First-principles data

Task: estimate the r2SCAN+rVV10 result for Bi₂Ca₅As₂ in Cmce.
Answer: electrons per atom (filled shells, Bi 6s) 1.9, band centre from the Fermi level (filled shells, Bi 6s) -10.19 eV, electrons per atom (filled shells, Bi 6p) 4.4, band centre from the Fermi level (filled shells, Bi 6p) -1.49 eV, electrons per atom (filled shells, As 4s) 1.8 and band centre from the Fermi level (filled shells, As 4s) -9.76 eV

Task: estimate the PBE0 result for cristobalite-type BPO₄.
Answer: formation energy -2.42 eV/atom

Q: What does GGA-PBEsol give for Cd2ZnSSe2 in Cmc21 (-2.4% uniaxial strain along [100])?
A: The hole mass (harmonic mean over directions) is 0.223 m_e, the energy relative to the unstrained cell is 2.749 meV/atom and the uniaxial stress, positive in tension is -1.381 GPa.

Task: estimate the r2SCAN+rVV10 result for ordered In₀.₂₅Al₀.₇₅Te in P6₃mc.
Answer: mean phonon frequency (In) 116 cm-1, mean phonon frequency (Al) 266 cm-1 and mean phonon frequency (Te) 100 cm-1

Task: estimate the r²SCAN result for Mg₂KRb₂H₇ in I4/mmm.
Answer: hole mass (in the ab plane) 0.88 m_e

Task: estimate the r2SCAN with HSE06 band edges result for the yttrium self-interstitial in xenotime YPO₄ (in the growth limit that most favours this defect).
Answer: formation energy with Fermi level in mid gap 6.32 eV

Q: What does r2SCAN with HSE06 band edges give for a selenium monovacancy in AgYSe₂ in P2₁2₁2₁ (4a position (0.23, 0.59, 0.73), optimal growth conditions for forming this defect) (remark: further charges may be stable)?
A: The formation energy with Fermi level in mid gap is 2.54 eV.

Q: What does r²SCAN give for NiY₄B₁₄ in P4/mnc?
A: The states at the Fermi level per eV per atom of its element (Y 4d) is 0.21, the states at the Fermi level per eV per atom of its element (Ni 3d) is 0.37 and the states at the Fermi level per eV per atom of its element (B 2p) is 0.083.

Q: What does r2SCAN+U shifted to the HSE06 gap give for Ba₂MgMo₄O₂₂Se₄ in P1?
A: The calculated onset above band gap is 0.05 eV, the onset of direct absorption at 10 per μm is 4.37 eV, the direct absorption at 589 nm is 0.035 per μm and the efficiency of an ideal solar cell 0.5 μm thick by direct absorption is 11.9 %.

Q: What does BLYP give for AuCdTi₂ in P2₁/m ((4+4) SL) (remark: doubtful: it includes the strain energy of another functional's geometry)?
A: The formation energy is -0.18 eV/atom.

Q: What does GGA-PBEsol give for neutral helium at an interstitial site in V₂O₅ in Cc (28-atom supercell)?
A: The calculated widest gap near the Fermi level is 1.433 eV and the calculated gap between filled and empty levels is 1.433 eV.
When undoped V2O5 (orthorhombic alpha-V2O5, Pmmn) is measured, the optical gap is 2.47 eV (powder, UV-Vis absorption).

Task: estimate the HSE result for CrNdOS₂ in C2/m (remark: 4f levels left out).
Answer: calculated band gap 1.20 eV